calcium magnesium tungstate (Ca₂MgWO₆) [I4/m, no. 87] by DFT (r2SCAN) => volume 11.6 Å³/atom; vs experimental value: Ca2MgWO6 (P21/c): volume 11.60 Å³/atom (293 K, diffraction)